At the rev-vdW-DF2 level, Hf$_{2}$SnS$_{5}$Se (P3m1, no. 156) shows a V/N of 22.8 Å^3/atom.

According to r²SCAN, Y$_{4}$RhCu$_{3}$ (Pmm2, no. 25) has a V/N of 21.5 Å^3/atom.

According to HSE, zinc-blende beryllium monosulfide (F$\bar{4}$3m, no. 216) (biaxially strained by -1% in the (110) plane) has a V/N of 14.1 Å^3/atom.

According to r2SCAN+rVV10, Ta$_{2}$W$_{3}$Ge$_{2}$Si$_{8}$ (I4/mmm, no. 139) has a V/N of 14.1 Å^3/atom.

At the r2SCAN+rVV10 level, LiTl$_{3}$Pa$_{2}$Te$_{6}$ (C2/m, no. 12) shows a V/N of 34.5 Å^3/atom.

According to r²SCAN, manganese ditelluride (MnTe$_{2}$) (Pnnm, no. 58) has a V/N of 28.6 Å^3/atom. Measurements on MnTe2 (Pa-3) find a volume of 27.89 Å³/atom (diffraction).

At the r²SCAN level, Ni5ZnAl6 (Cmmm) shows a V/N of 12.1 Å^3/atom.

At the r2SCAN+rVV10 level, D03 triiron silicide shows a V/N of 11.0 Å^3/atom. Experimentally, it has a volume of 11.24 Å³/atom (diffraction).

At the r²SCAN level, LaAuIn (P-62m) shows a V/N of 25.4 Å^3/atom. Experimentally, it has a volume of 24.79 Å³/atom (diffraction).

At the r²SCAN level, AgTaSe$_{3}$ (Cmcm, no. 63) shows a V/N of 21.4 Å^3/atom.

At the r²SCAN level, a random alloy of Co2Fe0.25Mn0.75Al (Fm-3m) shows a V/N of 11.3 Å^3/atom.

According to GGA-PBEsol, CsLiPbSe2 (C2/m) has a V/N of 33.7 Å^3/atom.

According to SevenNet-0 (machine-learned potential), UB12 (Fm-3m) has a V/N of 8.0 Å^3/atom. Experimentally, it has a volume of 8.01 Å³/atom (diffraction).

According to r²SCAN, NiBiNO (P4/nmm, no. 129) (under 3 GPa) has a V/N of 13.1 Å^3/atom.

At the r²SCAN level, La$_{2}$Pd$_{4}$In$_{3}$Si (P$\bar{4}$m2, no. 115) shows a V/N of 21.8 Å^3/atom.

At the r²SCAN level, La$_{11}$Ni$_{4}$Zn$_{9}$ (Cmmm, no. 65) shows a V/N of 24.0 Å^3/atom.